Calculated properties

Task: estimate the r2SCAN+rVV10 result for InSbTe3 (space group #11).
Answer: distance to the convex hull 13 meV/atom, E_coh per atom 2.85 eV per atom, total density of states (TDOS) at E_F 0.08 per eV per atom, band-structure Sommerfeld coefficient γ_band 1.00 mJ/(mol K²), D_calc 6.36 g/cm³ and formation energy per atom including spin-orbit coupling -0.255 eV per atom

Q: What does r²SCAN give for La6IrAg5 (space group #65)?
A: The distance to the convex hull is 24 meV/atom, the E_coh per atom is 4.11 eV per atom, the total density of states (TDOS) at E_F is 0.87 per eV per atom, the band-structure Sommerfeld coefficient γ_band is 24.6 mJ/(mol K²), the D_calc is 8.08 g/cm³ and the formation energy per atom including spin-orbit coupling is -0.358 eV per atom.

Task: estimate the r2SCAN+rVV10 result for In3Te (space group #123).
Answer: distance to the convex hull 127 meV/atom, E_coh per atom 2.70 eV per atom, total density of states (TDOS) at E_F 0.30 per eV per atom, band-structure Sommerfeld coefficient γ_band 2.84 mJ/(mol K²), D_calc 7.01 g/cm³ and formation energy per atom including spin-orbit coupling -0.090 eV per atom

When Y2Al3Si2 (C2/m) is measured, the volume is 19.11 Å³/atom (293 K, diffraction).
Q: What does r²SCAN give for Y2Al3Si2 (space group #12)?
A: The average atomic volume at room temperature is 19.29 Å3/atom, the theoretical density at a temperature of 300 K is 3.87 g/cm³, the static-lattice bulk modulus is 91 GPa, the bulk modulus K at T = 0 K is 89 GPa, the bulk modulus K at room temperature is 87 GPa and the isobaric heat capacity at room temperature is 161.7 J/(mol K).

Task: estimate the r2SCAN+rVV10 result for TlSbH2Cl8 (space group #2).
Answer: vibrational contribution to the entropy at 50 K 101 J/(mol K), vibrational contribution to the entropy at 100 K 203 J/(mol K), vibrational contribution to the entropy at 200 K 350 J/(mol K), vibrational contribution to the entropy at 298 K 451 J/(mol K), vibrational contribution to the entropy at 600 K 641 J/(mol K) and vibrational contribution to the entropy at 1000 K 785 J/(mol K)

Q: What does PBEsol+DMFT give for PtCoAl (space group #189)?
A: The γ is 30.18 mJ/(mol K²).

Task: estimate the r²SCAN result for InGa3Sn (space group P-1).
Answer: distance to the convex hull 104 meV/atom, E_coh per atom 2.73 eV per atom, total density of states (TDOS) at E_F 0.41 per eV per atom, band-structure Sommerfeld coefficient γ_band 4.80 mJ/(mol K²), D_calc 6.64 g/cm³ and formation energy per atom including spin-orbit coupling 0.105 eV per atom

Q: What does r2SCAN+U give for MnPtGeO6 (space group #163)?
A: The heat capacity C_v at 50 K is 12.6 J/(mol K), the heat capacity C_v at 100 K is 47.7 J/(mol K), the heat capacity C_v at 200 K is 116.1 J/(mol K), the heat capacity C_v at 298 K is 158.4 J/(mol K), the heat capacity C_v at 600 K is 204.3 J/(mol K) and the heat capacity C_v at 1000 K is 216.9 J/(mol K).

Task: estimate the r²SCAN result for CoAl2 (space group P-62m).
Answer: distance to the convex hull 106 meV/atom, E_coh per atom 4.30 eV per atom, total density of states (TDOS) at E_F 0.31 per eV per atom, band-structure Sommerfeld coefficient γ_band 2.22 mJ/(mol K²) and D_calc 4.90 g/cm³

Q: What does r²SCAN give for CrNi2Pd (space group #123)?
A: The distance to the convex hull is 98 meV/atom, the E_coh per atom is 4.20 eV per atom, the total density of states (TDOS) at E_F is 0.79 per eV per atom, the band-structure Sommerfeld coefficient γ_band is 7.40 mJ/(mol K²) and the D_calc is 9.32 g/cm³.

Q: What does r2SCAN+rVV10 give for MgCd4S5 (space group #160)?
A: The heat capacity C_v at 50 K is 79 J/(mol K), the heat capacity C_v at 100 K is 141 J/(mol K), the heat capacity C_v at 200 K is 207 J/(mol K), the heat capacity C_v at 298 K is 228 J/(mol K), the heat capacity C_v at 600 K is 244 J/(mol K) and the heat capacity C_v at 1000 K is 247 J/(mol K).

Task: estimate the PBEsol+DMFT result for Nb7Au (space group #123).
Answer: γ 18.008 mJ/(mol K²)